DFT results

formula; symmetry; system; method; remark; result; experiment
MgGa2Te2Se2; P1; -; DFT-r2SCAN; -; "D_calc 4.70 g/cm3; E_compound − E_competing phases 32 meV/atom; atomisation energy per atom 3.18 eV atom⁻¹"; -
Rb₃V₅O₁₄; P31m, #157; -; r²SCAN, of the electrons alone; -; "birefringence magnitude 0.499; refractive index 2.042"; -
ScAgS₂; R3m, #160; (11-20) face, 7.4 Å thick film; RPBE; -; VBM depth below vacuum 5.54 eV; -
silver(I) iodide; P6₃/mmc, #194; -; r²SCAN+D4; -; "D_calc 5.59 g/cm3; E_compound − E_competing phases 117 meV/atom"; AgI (cubic): density = 5.67 g/cm³
Li₃AsF₆; P-1, #2; -; DFT-r2SCAN; -; net magnetic moment μ 0.00 Bohr magnetons per atom; -
α-Zr₂N₂S; -; at a pressure of 2 GPa; DFT-PBEsol; -; ΔV/V -1.142 %; -
LiLuO2; I41/amd; -; DFT-HSE06; -; calculated bandgap energy 5.86 eV; -
osmium dioxide; P4₂/mnm, #136; -; DFT-PBEsol; -; "lowest ω_opt(Γ) (< 0 if imaginary) 153.6 cm^-1; ρab (phonon-limited, 300 K) 28.93 micro-ohm cm; phonon-induced electrical resistivity in the c direction at room temperature 33.59 micro-ohm cm; λep 0.520; electron mean free path λ (300 K) 6.683 nm"; resistivity = 60 μΩ cm (300 K), resistivity = 60 μΩ cm (single crystal, 300 K, approximate value)
lanthanum metaborate; R3, #146; -; DFT-HSE06; -; mean atomic volume 8.7 Å3/atom; LaB3O6 (C2/c): volume = 10.53 Å³/atom (diffraction)
lithium carbodiimide; I4/mmm, #139; at a pressure of 3 GPa; PW91; -; mean atomic volume 11.2 Å3/atom; Li2CN2 (I4/mmm) at ambient pressure: volume = 11.78 Å³/atom (diffraction)
Mg₂Zr₂S₅; P-3m1, #164; -; DFT-PBE; -; calculated bandgap energy 0.00 eV; -
rubidium magnesium chloride; Pm-3m, #221; -; time-dependent r²SCAN; -; energy of the dominant peak in the electron energy-loss spectrum from time-dependent DFT 22.8 eV; -
antifluorite Li2Te; Fm-3m; -1.2% uniaxial strain along [111]; PET-OMAD-S+D3(BJ) (machine-learned potential); -; mean atomic volume 20.7 Å3/atom; unstrained Li2Te (Fm-3m): volume = 22.93 Å³/atom (diffraction)
Hf₄Ni₄Sn₃Ge; P-43m, #215; -; DFT-PBEsol; -; mean atomic volume 17.8 Å3/atom; -
P2H9Cl7; P1; -; r²SCAN+D4; -; net magnetic moment μ 0.00 Bohr magnetons per atom; -
WOs₃; P6₃/mmc, #194; non-spin-polarized; DFT-PBE; -; "D_calc 21.30 g/cm3; atomisation energy per atom 8.46 eV atom⁻¹; DOS(EF) 0.83 per eV per atom"; -
Na₃LiCu₂S₃; P4/nmm, #129; -; DFT-r2SCAN; -; ΔEf -0.97 eV atom⁻¹; -
LuAcS₃; Pnma, #62; -; r²SCAN+rVV10; -; net magnetic moment μ 0.00 Bohr magnetons per atom; -
Rb2PdC2; P-3m1; on the lattice of K2PdC2; DFT (LDA); -; calculated bandgap energy 1.69 eV; Rb2PdC2 (P-3m1): optical gap = 2.77 eV (at the absorption edge's inflection point, at an unstated temperature, by diffuse reflectance, on a powder)
CaBi₂SnO₆; R-3, #148; -0.75% (0001) biaxial strain; DFT-HSE06; -; calculated bandgap energy 3.90 eV; -
CuV2S4; Fd-3m; -; DFT-r2SCAN; -; ΔEf -1.00 eV atom⁻¹; -
beryllium; P6₃/mmc, #194; at a pressure of 5 GPa; DFT-r2SCAN; -; "lowest ω_opt(Γ) (< 0 if imaginary) 487.5 cm^-1; phonon-induced electrical resistivity in the c direction at room temperature 3.487 micro-ohm cm; λep 0.158; electron mean free path λ (300 K) 76.18 nm"; Be (P63/mmc) at ambient pressure: resistivity = 3.57 μΩ cm (along c, 298 K), electron–phonon coupling constant = 0.24 (empirical value)
NbWC; Pmn2₁, #31; -; revPBE; doubtful: it includes the strain energy of another functional's geometry; ΔEf -0.34 eV atom⁻¹; -
PbGe₅Te₆; P3m1, #156; -; a switching path (energies and Berry phases in r²SCAN+rVV10); -; theoretical polarization switching field 2.3 MV/cm; -
Ti2AlC MAX phase; P63/mmc; +0.75% biaxial strain in the (0001) plane; DFT-PBE; -; "density of electronic states g(E) within roughly 0.2 eV on either side of the Fermi level 0.349 states/eV per atom; E(ε) − E(0) 1.505 meV/atom; mean biaxial stress (tension positive) 2.449 GPa"; -
HfVNb₂N₄; P-6m2, #187; -; DFT-PBEsol; -; electrical resistivity at 300 K 29.9 micro-ohm cm; -
V₂SnC MAX phase; P6₃/mmc, #194; -; DFT-r2SCAN; the magnetic order is undecided; net magnetic moment μ 0.00 Bohr magnetons per atom; -
lanthanum antimonide; F-43m, #216; -; DFT-PBE; -; net magnetic moment μ 0.00 Bohr magnetons per atom; -
RbMnAs; P4/nmm, #129; -; r²SCAN+rVV10; -; "D_calc 4.58 g/cm3; atomisation energy per atom 3.11 eV atom⁻¹"; -
L12 scandium trialuminide; -; at a pressure of 4 GPa; DFT (LDA); -; calculated bandgap energy 0.00 eV; -
HfNiGe₅; P4/mmm, #123; -; DFT-PBE; -; "D_calc 8.032 g/cm3; average nearest-neighbor distance 2.601 Å; lattice parameter along the a axis 3.958 Å; length of lattice vector c 7.922 Å; mean first-shell distance at the Ge site 2.916 Å"; -
ordered Sc₀.₅In₀.₅N; R3m, #160; ε_[11-20] = +2.25%, uniaxial; DFT-PBEsol; -; incompressibility 137 GPa; -